Computed values

DFT (PBEsol) gives InNbCu4 (space group F-43m) an atomic volume of 14 A^3/atom.
r2SCAN+rVV10 gives C8H12O5 (space group P-1) an atomic volume of 8 A^3/atom.
r2SCAN meta-GGA predicts that Au2BaNi (space group No. 166) has an atomic volume of 24 A^3/atom.
r2SCAN+rVV10 gives Ba4BiBr3 (space group No. 65) an atomic volume of 38 A^3/atom.
r2SCAN meta-GGA gives CuSO4·3H2O (space group No. 9) an atomic volume of 9 A^3/atom. When it is measured, the volume is 8.85 Å³/atom (diffraction).
r2SCAN+U gives CuF4Zn (space group No. 15) an atomic volume of 11 A^3/atom.
r2SCAN+rVV10 predicts that Al5Nd3Ni2 (space group No. 127) has an atomic volume of 20 A^3/atom.
r2SCAN+rVV10 gives N8Zr7 (space group No. 12) an atomic volume of 13 A^3/atom.
r2SCAN+U gives NaAg3Bi2Ni4V6O24 (space group P-1) an atomic volume of 13 A^3/atom.
r2SCAN meta-GGA predicts that Ni2S4Sr (space group No. 11) has an atomic volume of 19 A^3/atom.
DFT (PBEsol) predicts that Co2Ge4Hf3 (space group No. 12) has an atomic volume of 16 A^3/atom.
r2SCAN meta-GGA gives As2SSc4Se (space group No. 10) an atomic volume of 20 A^3/atom.
r2SCAN meta-GGA predicts that MgMo2N4Zn (space group No. 164) (uniaxial strain ε = -1.2% along [0001]) has an atomic volume of 10 A^3/atom.
HISS gives BeCu2SnTe4 (space group No. 82) (uniaxial strain ε = -1.6% along [100]) an atomic volume of 27 A^3/atom.
r2SCAN meta-GGA predicts that KO6ScZn4 (space group No. 166) has an atomic volume of 12 A^3/atom.
r2SCAN+rVV10 gives C4H8AgN3S (space group No. 11) an atomic volume of 11 A^3/atom.
HSEsol gives A15 GaMo3 an atomic volume of 15 A^3/atom. Experimentally, it has a volume of 15.06 Å³/atom (40 K, diffraction).
mBEEF gives ordered Ta1.5Nb1.5C2 (space group No. 38) an atomic volume of 12 A^3/atom.
r2SCAN meta-GGA predicts that Rb2In2B2P4O16(OH)2 (space group P-1) has an atomic volume of 12 A^3/atom.
r2SCAN meta-GGA gives AlB4Zr3 (space group No. 47) an atomic volume of 12 A^3/atom.
r2SCAN meta-GGA gives Mg4Sc5 (space group No. 193) an atomic volume of 24 A^3/atom.
r2SCAN meta-GGA gives Cu2S3Ti (space group No. 12) an atomic volume of 17 A^3/atom.
MACE-MPA-0 (machine-learned potential) gives SbSc4Te3 (space group No. 13) an atomic volume of 26 A^3/atom.
HISS gives As3Ga7P2Sb2 (space group No. 160) an atomic volume of 23 A^3/atom.